When BiSb in R3m is calculated with r2SCAN+rVV10, quasi-harmonic to first order, at constant pressure, with the electrons' part, if any, the heat capacity at constant pressure at 300 K by r2SCAN is 49.6 J/(mol K). In experiments on Mn3Si (Fm-3m), the Sommerfeld coefficient is 68.8 mJ/(mol K²) (roughly, at low temperatures, from the heat capacity, on a polycrystal). When orthorhombic trimanganese silicide (Mn3Si) in Pmmn is calculated with PBEsol+DMFT, the electronic heat capacity coefficient γ is 32.176 mJ/(mol K²). When Ni6In2N in Fm-3m is calculated with r2SCAN meta-GGA, the lowest optical phonon at the zone centre (negative if imaginary) is 95.45 cm⁻¹, the mean linear thermal expansion coefficient at 300 K is 11.39 10⁻⁶/K, the mean Grüneisen parameter at 300 K is 1.893, the heat capacity at constant pressure at 300 K is 210.06 J/(mol K) and the entropy at 298.15 K is 264.24 J/(mol K). When tetragonal LiPdBi in I4mm is calculated with r2SCAN, harmonic, at constant volume, the harmonic heat capacity at 298 K by r2SCAN is 70.5 J/(mol K). We ran r2SCAN meta-GGA on Zr5CAs3 in P63/mcm and found that its energy above hull is 56 meV/atom, its cohesive energy is 6.11 eV/atom, its states at Fermi level is 0.56 per eV per atom, its unenhanced Sommerfeld coefficient is 11.88 mJ/(mol K²) and its density is 7.34 g/cm³. When hexagonal YAuSn in P63mc is calculated with r2SCAN meta-GGA, the energy above hull is 51 meV/atom, the cohesive energy is 4.51 eV/atom, the states at Fermi level is 0.12 per eV per atom, the unenhanced Sommerfeld coefficient is 0.84 mJ/(mol K²), the density is 9.51 g/cm³ and the formation energy with spin-orbit coupling is -0.932 eV/atom. When In14SnBi in P4/mmm is calculated with r2SCAN meta-GGA, the cohesive energy is 2.42 eV/atom, the states at Fermi level is 0.44 per eV per atom, the unenhanced Sommerfeld coefficient is 16.5 mJ/(mol K²), the density is 7.47 g/cm³ and the formation energy with spin-orbit coupling is 0.029 eV/atom. When W2Nb in Cmcm is calculated with PBEsol+DMFT, the electronic heat capacity coefficient γ is 2.985 mJ/(mol K²). We ran r2SCAN+U on CoCrSbO6 in P42nm and found that its isochoric heat capacity (50 K) is 9.9 J/(mol K), its isochoric heat capacity (100 K) is 45.0 J/(mol K), its isochoric heat capacity (200 K) is 115.2 J/(mol K), its isochoric heat capacity (298 K) is 156.6 J/(mol K), its isochoric heat capacity (600 K) is 203.4 J/(mol K) and its isochoric heat capacity (1000 K) is 216.0 J/(mol K). We ran r2SCAN meta-GGA on Sc3NiCu2 in Cmmm and found that its energy above hull is 1 meV/atom, its cohesive energy is 4.42 eV/atom, its states at Fermi level is 0.60 per eV per atom, its unenhanced Sommerfeld coefficient is 8.52 mJ/(mol K²) and its density is 5.38 g/cm³. When VMo in Cmmm is calculated with PBEsol+DMFT, the electronic heat capacity coefficient γ is 4.532 mJ/(mol K²). We ran r2SCAN meta-GGA on cubic Ca4Rh3H12 in Im-3m and found that its energy above hull is 0.0 meV/atom, its cohesive energy is 3.45 eV/atom, its states at Fermi level is 0.13 per eV per atom, its unenhanced Sommerfeld coefficient is 5.7 mJ/(mol K²) and its density is 4.18 g/cm³. When rhombohedral Mo3Co3Al2 in R32 is calculated with PBEsol+DMFT, the electronic heat capacity coefficient γ is 21.760 mJ/(mol K²). We ran r2SCAN meta-GGA on monoclinic MgZn3O4 in Cm and found that its isochoric heat capacity (50 K) is 26.4 J/(mol K), its isochoric heat capacity (100 K) is 64.8 J/(mol K), its isochoric heat capacity (200 K) is 123.2 J/(mol K), its isochoric heat capacity (298 K) is 156.0 J/(mol K), its isochoric heat capacity (600 K) is 186.4 J/(mol K) and its isochoric heat capacity (1000 K) is 194.4 J/(mol K). When cubic Co24Ni5 in I-43m is calculated with r2SCAN meta-GGA, the energy above hull is 74 meV/atom, the cohesive energy is 4.65 eV/atom, the states at Fermi level is 0.97 per eV per atom, the unenhanced Sommerfeld coefficient is 66.4 mJ/(mol K²) and the density is 9.00 g/cm³. We ran r2SCAN meta-GGA on orthorhombic Sc2AlB6 in Pbam and found that its energy above hull is 0.0 meV/atom, its cohesive energy is 6.11 eV/atom, its states at Fermi level is 0.16 per eV per atom, its unenhanced Sommerfeld coefficient is 3.42 mJ/(mol K²) and its density is 3.53 g/cm³. When monoclinic Tl5SbSe6 in C2/m is calculated with r2SCAN+rVV10, the energy above hull is 30 meV/atom, the cohesive energy is 2.91 eV/atom, the states at Fermi level is 0.18 per eV per atom, the unenhanced Sommerfeld coefficient is 5.3 mJ/(mol K²), the density is 8.13 g/cm³ and the formation energy with spin-orbit coupling is -0.306 eV/atom. We ran PBEsol+DMFT on tetragonal Ti4PtLi in P4/mmm and found that its electronic heat capacity coefficient γ is 9.414 mJ/(mol K²). We ran r2SCAN meta-GGA on tetragonal Y2RuAgC in P4/mmm and found that its energy above hull is 0.0 meV/atom, its cohesive energy is 5.44 eV/atom, its states at Fermi level is 0.43 per eV per atom, its unenhanced Sommerfeld coefficient is 5.05 mJ/(mol K²) and its density is 6.87 g/cm³. When orthorhombic FeCoSi in Pnma is calculated with PBEsol+DMFT, the electronic heat capacity coefficient γ is 38.73 mJ/(mol K²). We ran r2SCAN+rVV10 on tetragonal LaSnSb2 in P4/nmm and found that its energy above hull is 115 meV/atom, its cohesive energy is 3.99 eV/atom, its states at Fermi level is 0.54 per eV per atom, its unenhanced Sommerfeld coefficient is 5.12 mJ/(mol K²), its density is 7.09 g/cm³ and its formation energy with spin-orbit coupling is -0.671 eV/atom. We ran r2SCAN meta-GGA on Pd2Al3:Sb (1 Sb_Al per 12 Al sites) (remark: it fails the test of stability) and found that its volume change on forming from the elements is 0.04 %, its heat of formation is -0.7460 eV/atom and its energy above competing phases is 0.0594 eV/atom. When orthorhombic Ca6Pd5Ag in Cmmm is calculated with r2SCAN meta-GGA, the energy above hull is 20 meV/atom, the cohesive energy is 3.59 eV/atom, the states at Fermi level is 0.29 per eV per atom, the unenhanced Sommerfeld coefficient is 8.2 mJ/(mol K²) and the density is 5.53 g/cm³. We ran r2SCAN meta-GGA on KEr(SO4)2 in P21/c and found that its vibrational entropy (50 K) is 23 J/(mol K), its vibrational entropy (100 K) is 72 J/(mol K), its vibrational entropy (200 K) is 163 J/(mol K), its vibrational entropy (298 K) is 234 J/(mol K), its vibrational entropy (600 K) is 395 J/(mol K) and its vibrational entropy (1000 K) is 533 J/(mol K). We ran r2SCAN, harmonic, at constant volume on tetragonal zinc cyanamide (ZnCN2) in I-42d and found that its harmonic heat capacity at 298 K by r2SCAN is 65.6 J/(mol K). When monoclinic Cr2PdPt6 in C2/m is calculated with r2SCAN meta-GGA, the energy above hull is 40 meV/atom, the cohesive energy is 5.28 eV/atom, the states at Fermi level is 1.14 per eV per atom, the unenhanced Sommerfeld coefficient is 24.21 mJ/(mol K²), the density is 17.17 g/cm³ and the formation energy with spin-orbit coupling is -0.250 eV/atom. When monoclinic YSc5As6 in C2/m is calculated with r2SCAN meta-GGA, the energy above hull is 15 meV/atom, the cohesive energy is 5.07 eV/atom, the states at Fermi level is 0.10 per eV per atom, the unenhanced Sommerfeld coefficient is 2.9 mJ/(mol K²) and the density is 4.97 g/cm³. When orthorhombic Rb3Tl3Bi2 in Cmcm is calculated with r2SCAN, harmonic, the ratio of the lowest phonon gap's upper edge to its lower (1 if there is no gap) by r2SCAN is 1.26, the zero-point energy by r2SCAN is 10.3 meV per atom and the vibrational entropy at 298 K by r2SCAN is 492.8 J/(mol K). We ran r2SCAN+rVV10 on orthorhombic La3SbS2 in Immm and found that its energy above hull is 57 meV/atom, its cohesive energy is 5.70 eV/atom, its states at Fermi level is 0.47 per eV per atom, its unenhanced Sommerfeld coefficient is 6.66 mJ/(mol K²), its density is 5.87 g/cm³ and its formation energy with spin-orbit coupling is -2.095 eV/atom. When tetragonal Ni3Cu in P4/mmm is calculated with r2SCAN meta-GGA, the vibrational entropy (50 K) is 4.8 J/(mol K), the vibrational entropy (100 K) is 26.8 J/(mol K), the vibrational entropy (200 K) is 74.4 J/(mol K), the vibrational entropy (298 K) is 109.6 J/(mol K), the vibrational entropy (600 K) is 176.4 J/(mol K) and the vibrational entropy (1000 K) is 226.4 J/(mol K). We ran r2SCAN meta-GGA on tetragonal SrLa2Cu2 in P4/mbm and found that its energy above hull is 122 meV/atom, its cohesive energy is 3.50 eV/atom, its states at Fermi level is 0.98 per eV per atom, its unenhanced Sommerfeld coefficient is 11.55 mJ/(mol K²) and its density is 5.71 g/cm³. When triclinic Na4NiO4 in P-1 is calculated with a learned potential, quasi-harmonic to first order, at constant pressure, on a structure that the potential relaxed and DFT didn't, the heat capacity at constant pressure at 300 K by a learned potential is 194.4 J/(mol K).